First-principles data

Experiment gives unstrained Sn (Fd-3m) a volume of 34.19 Å³/atom (diffraction).
Task: estimate the GFN1-xTB (tight binding) result for alpha-Sn (Fd-3m, #227) ((001) in-plane biaxial strain of +1.5%).
Answer: cell volume per atom 35 Å^3/atom